Calculated properties

DFT-r2SCAN run on tetragonal Li₂CuHfO₄ (space group No. 119) finished: net magnetic moment = 0.00 μB/atom
DFT-r2SCAN run on monoclinic Gd₂GeO₅ (space group No. 14) finished: net magnetic moment = 0.00 μB/atom
DFT-r2SCAN run on monoclinic Li₂Tl₂US₄ (space group No. 12) finished: net magnetic moment = 0.22 μB/atom
DFT-HSE06 run on WFe2Ni (space group I-4m2), (100) surface, 5.4 Å film finished: net magnetic moment = 1.27 μB/atom
r2SCAN+rVV10 run on rhombohedral LiGeCl₃ (space group No. 161) finished: net magnetic moment = 0.00 μB/atom
DFT-r2SCAN run on Ti2Cr4Zn3C3 (space group C2/c) finished: net magnetic moment = 0.00 μB/atom
DFT-r2SCAN run on trigonal SrAl₂Ge₂O₈ (space group No. 147) finished: net magnetic moment = 0.00 μB/atom
LDA (VWN) run on cubic ScIrFeGa (space group No. 216) finished: net magnetic moment = 0.21 μB/atom
DFT-r2SCAN run on Th2Zn17-type Y₂Fe₁₇ finished: net magnetic moment = 2.26 μB/atom; vs measured: saturation moment per atom 1.768 μB (powder, 4.2 K, vibrating sample magnetometer)
DFT-r2SCAN run on Ra3GaN3 (space group Pnma) finished: net magnetic moment = 0.00 μB/atom
HSE06+D3 run on monoclinic C₄H₁₂CuN₂O₄ (space group No. 14), external pressure of 0.5 GPa finished: net magnetic moment = 0.04 μB/atom
r2SCAN+U run on monoclinic CrTa₂O₅N (space group No. 12) finished: net magnetic moment = 0.00 μB/atom
DFT-r2SCAN run on monoclinic PuTiO₃Cl (space group No. 12) finished: net magnetic moment = 0.83 μB/atom
HSE06+D3 run on skutterudite CeFe₄P₁₂ finished: net magnetic moment = 0.00 μB/atom
r2SCAN+rVV10 run on orthorhombic Cs₂FeCrS₄ (space group No. 70) finished: net magnetic moment = 0.00 μB/atom
DFT-r2SCAN run on Mn3Pd2Au (space group P4/mmm) finished: net magnetic moment = 0.00 μB/atom
DFT-r2SCAN run on triclinic La₁₀Bi₈O₂₇ (space group No. 1) finished: net magnetic moment = 0.00 μB/atom
DFT-r2SCAN run on monoclinic LiRu₃O₈ (space group No. 14) finished: net magnetic moment = 0.00 μB/atom
r2SCAN+U run on monoclinic Ba₂CuSi₂O₇ (space group No. 15) finished: net magnetic moment = 0.00 μB/atom
DFT-r2SCAN run on hexagonal AgCuGa₂O₄ (space group No. 187) finished: net magnetic moment = 0.00 μB/atom
r2SCAN+D4 run on trigonal Ga₂GeS₂ (space group No. 164) finished: net magnetic moment = 0.00 μB/atom
r2SCAN+U run on monoclinic K₂UBr₄Cl₂ (space group No. 12) finished: net magnetic moment = 0.22 μB/atom
DFT-HSE06 run on orthorhombic MnO₂ (manganese(IV) oxide) (space group No. 58), external pressure of 4.5 GPa (remark: doubtful) finished: net magnetic moment = 1.00 μB/atom
DFT (LDA) run on orthorhombic PtNO₂F₆ (space group No. 65), external pressure of 4 GPa finished: net magnetic moment = 0.00 μB/atom
r2SCAN+U run on tetragonal La₂CoTi₃O₁₀ (space group No. 119) finished: net magnetic moment = 0.00 μB/atom
DFT-r2SCAN run on cubic TiMn₄Sn (space group No. 216) finished: net magnetic moment = 0.00 μB/atom
DFT-r2SCAN run on rhombohedral AgPa₃O₂N₄ (space group No. 166) finished: net magnetic moment = 0.00 μB/atom
HSE06+D3 run on rhombohedral Bi₃InS₆ (space group No. 160) finished: net magnetic moment = 0.00 μB/atom
DFT-r2SCAN run on TmTe (space group P63/mmc) (remark: 4f moments left out) finished: net magnetic moment = 0.00 μB/atom
DFT-r2SCAN run on tetragonal Fe₂MnAl (space group No. 107) finished: net magnetic moment = 0.00 μB/atom; vs measured: Fe2MnAl (L21): saturation moment per atom 0.395 μB (spontaneous magnetisation at 4.2 or 5 K)
r2SCAN+rVV10 run on rhombohedral HgCdO₂ (space group No. 166) finished: net magnetic moment = 0.00 μB/atom
DFT-r2SCAN run on monoclinic FePdCu (space group No. 11) finished: net magnetic moment = 1.10 μB/atom